- orthorhombic BaCuFeS3 in Ama2: DFT (r2SCAN) net magnetic moment μ 0.00 μB per atom
- Sc2GaN3 in P-3m1: DFT (LDA) calculated minimum direct energy gap 1.917 eV
- hexagonal diamond Si in P63/mmc: LAK (remark: without LO-TO splitting) maximum zone-center phonon frequency (no LO-TO splitting) 526 cm^-1 [experimental value: highest zone-centre phonon = 516 cm⁻¹ (4-layer polytype, powder, Raman at room temperature)]
- trigonal AlSiTeY in P3m1: hybrid DFT (HSE06) calculated electronic band gap 0.35 eV
- monoclinic KNO3Os in Cc: DFT (r2SCAN) theoretical density 4.65 g/cm³, cohesive energy (E_coh) 4.77 eV per atom
- tetragonal CaO9V4 in P4/n: r²SCAN+U E_form -2.66 eV per atom
- TlBiSeI2 in P21/m: r²SCAN+rVV10 exfoliation energy per unit area 11.7 meV Å⁻²
- zinc-blende CdSe: DFT-PBEsol energy relative to wurtzite -1.14 meV/atom
- cubic O8Ti5 in F-43m, double counting: fixed, kelvin: 600: PBEsol+DMFT at 600 K with a fixed double counting, paramagnetic paramagnetic DMFT band gap 0.0 eV, mass renormalisation factor within DMFT 1.5, linear specific-heat coefficient γ (DMFT, per f.u.) 54.2 mJ/(mol K²), largest long-lived local moment of the paramagnet along a single axis from dynamical mean-field theory 0.4 μ_B, maximum root-mean-square z component of the instantaneous local moment in DMFT 1.34 μ_B
- monoclinic S2SbTl in C2/c: DFT (r2SCAN) electron effective mass in the lightest direction 0.28 m_0, electron effective mass in the heaviest direction 0.76 m_0, electron DOS mass 1.16 m_0, CB to CB+1 separation ΔE at the CBM k-point 0.32 eV, minimum energy separation to the next conduction band for states near the CBM 0.23 eV, mh* along the lightest direction 0.42 m_0
- monoclinic O2SnZn in Pm, (001) plane strained biaxially by +1.5%: SevenNet-0 (machine-learned potential) volume per atom 16.0 A^3/atom
- hcp Re: DFT (r2SCAN) lowest optical phonon frequency at Γ (imaginary shown as negative) 24.04 cm^-1